Crystal; Symmetry; Case; measured; Theory; Remark; Cell volume per atom [Å3/atom]
L12 Ni3Si; -; -; -; r2SCAN meta-GGA; -; 10.4
ZrNiCuAl; #216; (001) plane strained biaxially by -0.75%; -; HSE06 hybrid DFT; -; 14.4
chalcopyrite CdSiAs2; I-42d; -; -; DFT (PBEsol); -; 23.8
CaIn; #65; -; -; r2SCAN meta-GGA; -; 28.2
Sc6ReO12; #148; -; -; r2SCAN meta-GGA; -; 11.3
Ti2SnO5; #15; -; -; r2SCAN+rVV10; -; 12.6
Mg2WB6; #191; -; -; r2SCAN meta-GGA; -; 8.9
CuRh2Al; #225; -; -; DFT-LDA; -; 12.5
Pd6Cu2Zn; C2/m; -; -; r2SCAN meta-GGA; -; 14.0
Mn10FeCo; #65; 2/2 superlattice; -; DFT (PBEsol); doubtful; 10.6
Y3Ni4Sn2Si2; #71; -; -; r2SCAN meta-GGA; -; 17.9
C10H8N2S; #2; P = 3 GPa; C10H8N2S (P-1) at ambient pressure: volume = 10.49 Å³/atom (120 K, diffraction); MACE-MPA-0+D3(BJ) (machine-learned potential); doubtful: it relaxed to a cell whose proportions differ from the given one's by over 8%; 9.1
EuCu2Si2; I4/mmm; -; -; r2SCAN meta-GGA; -; 16.4
LiGa4GeSb3; #111; -; -; r2SCAN+D4; -; 24.7
Y4Ni3Ga16; P4/mmm; -; -; r2SCAN meta-GGA; -; 17.3
Co2NiIn; #123; -; -; DFT (PBEsol); -; 12.6
MgCo4Al8; #139; -; -; r2SCAN meta-GGA; -; 13.7
BaMgSiO4; P63; -; -; r2SCAN meta-GGA; -; 15.0
LiAuF4; #15; -; volume = 12.22 Å³/atom (diffraction); r2SCAN meta-GGA; -; 12.8
Ga2Al3P3Se3; #26; -; -; r2SCANh; -; 22.5
Ca3HfTiO7; #107; -; -; r2SCAN meta-GGA; -; 13.0
LaYMg3; #74; -; -; r2SCAN meta-GGA; -; 28.1
RbMnP2O7; P21/c; -; -; r2SCAN+U; -; 13.7
ZrGa; #63; -; ZrGa (I41/amd): volume = 19.20 Å³/atom (diffraction); r2SCAN meta-GGA; -; 19.2
PN2H; #19; -; -; r2SCAN meta-GGA; -; 9.7
K3Tl3CdI8; #166; -; -; r2SCAN+rVV10; -; 44.4
Ba2NbWN5; #36; -; -; r2SCAN meta-GGA; -; 16.9
TiWRu6; #123; -; -; PET-OMAD-S (machine-learned potential); -; 13.8
NbSe; #187; -; -; DFT (PBEsol); -; 17.3
Ti3Nb2Co2; #12; -; -; r2SCAN meta-GGA; -; 15.4
Fe5CoPt4; #65; -; -; EAM (force field); -; 12.5
Ta4W3Mo; Pmmm; -; -; r2SCAN meta-GGA; -; 16.8